## NiPd$_{2}$RuGe$_{2}$ [No. 115], uniaxial strain ε = +1.5% along [001]
PBEsol results
remark: without LO-TO splitting
highest optical phonon frequency at Γ: 280 cm^-1

## Al$_{3}$Ni$_{2}$Ru [No. 123]
PBEsol results
remark: without LO-TO splitting
highest optical phonon frequency at Γ: 379 cm^-1

## In3Al2P2As3 [R3m], +0.5% biaxial strain in the (0001) plane
HSE06 results
remark: without LO-TO splitting
highest optical phonon frequency at Γ: 437 cm^-1

## Hg$_{4}$CdSeTe$_{4}$ [No. 160], +4.5% (11$\bar{2}$0) biaxial strain
Stillinger-Weber (force field) results
remark: without LO-TO splitting
highest optical phonon frequency at Γ: 210 cm^-1

## Ni$_{2}$W$_{4}$C [No. 227]
r2SCAN results
remark: without LO-TO splitting
highest optical phonon frequency at Γ: 704 cm^-1

## CsCl-type KH, -2.4% (001) biaxial strain
PBEsol results
remark: without LO-TO splitting
highest optical phonon frequency at Γ: 478 cm^-1

## Ag$_{2}$Rh$_{4}$HfSi [No. 123]
MACE-MPA-0 (machine-learned potential) results
remark: without LO-TO splitting
highest optical phonon frequency at Γ: 247 cm^-1

## CuRuF6 [P-1]
r2SCAN results
remark: without LO-TO splitting
highest optical phonon frequency at Γ: 603 cm^-1

## In4AlN4As [Imm2]
r2SCAN results
remark: without LO-TO splitting
highest optical phonon frequency at Γ: 560 cm^-1

## SnS$_{2}$ [No. 227], uniaxial strain ε = -2.4% along [001]
PBEsol results
remark: without LO-TO splitting
highest optical phonon frequency at Γ: 318 cm^-1
experiment: unstrained SnS2 (P-3m1): highest zone-centre phonon 339 cm⁻¹ (single crystal, room-temperature far-infrared reflectivity)

## Be$_{2}$KCsBr$_{6}$ [No. 8], -0.75% (100) biaxial strain
r2SCAN results
remark: without LO-TO splitting
highest optical phonon frequency at Γ: 544 cm^-1

## MoO$_{3}$ [No. 33]
r2SCAN results
remark: without LO-TO splitting
highest optical phonon frequency at Γ: 1029 cm^-1
experiment: MoO3 (Pnma): highest zone-centre phonon 1000 cm⁻¹ (298 K, b_u Mo-O1 stretch, infrared spectroscopy)

## IrMgLa$_{2}$O$_{6}$ [No. 148]
PBEsol+U results
remark: without LO-TO splitting
highest optical phonon frequency at Γ: 709 cm^-1

## GaAgSr$_{2}$F$_{8}$ [No. 12]
r2SCAN results
remark: without LO-TO splitting
highest optical phonon frequency at Γ: 539 cm^-1

## InAsSe$_{3}$ [No. 12]
r2SCAN+rVV10 results
remark: without LO-TO splitting
highest optical phonon frequency at Γ: 284 cm^-1

## Au$_{6}$PdCd [No. 139]
PBEsol results
remark: without LO-TO splitting
highest optical phonon frequency at Γ: 164 cm^-1